Q: What does r2SCAN give for NbPSe (Immm)?
A: The unscreened plasma energy of free electrons is 2.98 eV, the least unscreened plasma energy over polarisations is 2.23 eV, the lowest plasmon is 20.82 eV, the sunlight absorbed by an opaque piece is 53 %, the daylight through a 10 nm film is 25 % and the width of hyperbolic range is 0.00 eV.

Task: estimate the r2SCAN result for Au₂FeNi (#99) (remark: doubtful: it relaxed to a cell whose proportions differ from the given one's by over 8%).
Answer: net magnetic moment 0.96 μB/atom

Q: What does r²SCAN+rVV10 with HSE06 band edges give for a substitutional indium impurity at the cadmium site (In(Cd)) in CdMgTe₂ (#26)?
A: The unpaired electrons (charge +1) is 0.00, the unpaired electrons (charge 0) is 1 and the unpaired electrons (charge -1) is 0.00.

Q: What does r²SCAN+rVV10 give for Tl2CuSnBr5 (Cmc21)?
A: The mean Bader basin volume (Tl) is 29.8 Å³, the mean Bader basin volume (Cu) is 15.6 Å³, the mean Bader basin volume (Sn) is 24.5 Å³ and the mean Bader basin volume (Br) is 34.2 Å³.

Task: estimate the r2SCAN result for a (10-14) slab of Cu₃Fe₂MgO₈ (#166).
Answer: surface energy 1.37 J/m2

Task: estimate the r2SCAN result for Ca₂IrSi (#38).
Answer: resistivity times mean free path along worst axis 87.9 ×10⁻¹⁶ Ω m²

Q: What does r2SCAN give for a (11-20) slab of TaZn₂ (#194) (outermost layer Zn, subsurface Ta₂Zn₂)?
A: The outer atoms move out from slab middle (Zn) is 0.00 Å.

Task: estimate the r²SCAN+rVV10 result for amorphous 53.7SnO₂–22In₂O₃–24.4WO₃ (mol%) (remark: a learned potential made the glass).
Answer: density 6.72 g/cm³

Q: What does r2SCAN give for AgGaMg₁₄ (#38)?
A: The permittivity at 633 nm (ε1) is -33 and the permittivity at 633 nm (ε2) is 10.

Task: estimate the SevenNet-0 (machine-learned potential) result for SrCu2SiS4 (I-42m).
Answer: bulk modulus 55 GPa

Q: What does r²SCAN+rVV10 shifted to the HSE06 gap give for C₃₂H₃₂N₂O₄S₄ (#2)?
A: The refractive index at 589 nm (at 51° from c) is 1.59, the refractive index at 589 nm (at 38° from a) is 3.39 and the refractive index at 589 nm (at 40° from b) is 2.08.

Q: What does r²SCAN+U give for K₃O₆Sr₂U (#12)?
A: The electron mass (at 9° from the normal to the ab plane) is 3.7 m_e, the electron mass (at 9° from a) is 4.6 m_e and the electron mass (along b) is 5.4 m_e.

Task: estimate the PBEsol result for a (100) slab of Ge₄NbW (#12) (12.5 Å film).
Answer: surface energy 1.65 J/m2

Task: estimate the HSE06 result for Bi₂Cl₂CuNdO₄ (#119) (remark: 4f levels left out).
Answer: calculated least direct gap 1.88 eV

Task: estimate the r2SCAN result for C₃HgKN₃S₃ (#11).
Answer: field gradient Vzz (K) -1.26 ×10²¹ V/m², field gradient's asymmetry (K) 0.45, quadrupole coupling size (K) 1.83 MHz and highest NQR line (K) 0.946 MHz

Task: estimate the r2SCAN result for BaFeN2 (C2/c).
Answer: field gradient Vzz (N) -2.16 ×10²¹ V/m², field gradient's asymmetry (N) 0.70, quadrupole coupling size (N) 1.07 MHz and highest NQR line (N) 0.986 MHz

Task: estimate the PBEsol result for Fe₂MnNi (#166) (remark: doubtful).
Answer: lowest optical phonon at the zone centre (negative if imaginary) 111.8 cm⁻¹

Q: What does r²SCAN+rVV10 give for Na3LiNp2Se6 (C2/m)?
A: The volume is 24.9 Å³/atom.

Experimentally, PdS2 (Pbca) has a = 5.46, b = 5.541, c = 7.531 Å (powder, on the paper's own axes).
Task: estimate the r²SCANh result for orthorhombic PdS₂.
Answer: lattice constant a 5.457 Å, lattice constant b 5.547 Å and lattice constant c 8.005 Å

Task: estimate the r2SCAN result for In₄Pt₃Sr₂ (#189).
Answer: elastic constant (C11) 115 GPa, elastic constant (C12) 64.4 GPa, elastic constant (C13) 64.5 GPa, elastic constant (C33) 98.1 GPa and elastic constant (C44) 26.5 GPa

Q: What does MACE-MPA-0 (machine-learned potential) give for Au₂MnSn₆ (#71) (remark: doubtful: it relaxed to a cell whose proportions differ from the given one's by over 8%)?
A: The formation energy is -0.07 eV/atom.

Q: What does r²SCAN+rVV10 give for Ba₃S₆TlU (#167)?
A: The electron density of states mass is 9.4 m_e, the effective density of conduction states at 300 K is 7.3e+20 per cm³, the distance to the next conduction band of its spin is 0.00 eV, the hole mass is 3.0 m_e, the hole density of states mass is 4.7 m_e and the effective density of valence states at 300 K is 2.5e+20 per cm³.

Q: What does r2SCAN give for TiNb2AuN (P4/mmm)?
A: The electrons per atom (filled shells, Ti 3d) is 2.8, the band centre from the Fermi level (filled shells, Ti 3d) is -2.07 eV, the electrons per atom (filled shells, Nb 4d) is 4.1, the band centre from the Fermi level (filled shells, Nb 4d) is -2.57 eV, the electrons per atom (filled shells, Au 5d) is 9.5 and the band centre from the Fermi level (filled shells, Au 5d) is -5.26 eV.

Task: estimate the HSE06 + SOC result for hole transport in O₆SrTeZr (#163).
Answer: Seebeck coefficient at 300 K (doping 1e+18 per cm³) 725 μV/K, Seebeck coefficient at 300 K (doping 1e+19 per cm³) 526 μV/K, Seebeck coefficient at 300 K (doping 1e+20 per cm³) 330 μV/K and Seebeck coefficient at 300 K (doping 1e+21 per cm³) 148 μV/K